DFT results

## monoclinic Sn2Nb2O7 (C2/m)
r2SCAN results
calculated min. direct gap: 2.080 eV

## tetragonal CaMoO4 (P4/nbm)
DD-r2SCANH results
calculated min. direct gap: 5.475 eV
experiment: CaMoO4 (tetragonal scheelite, I41/a): band gap 4.5 eV (single crystal, optical absorption)

## hexagonal Mg2ZnS3 (P6_3/mcm)
TASK results
calculated min. direct gap: 3.603 eV

## rhombohedral ZrS2 (R-3m)
evGW@r2SCAN results
calculated min. direct gap: 2.802 eV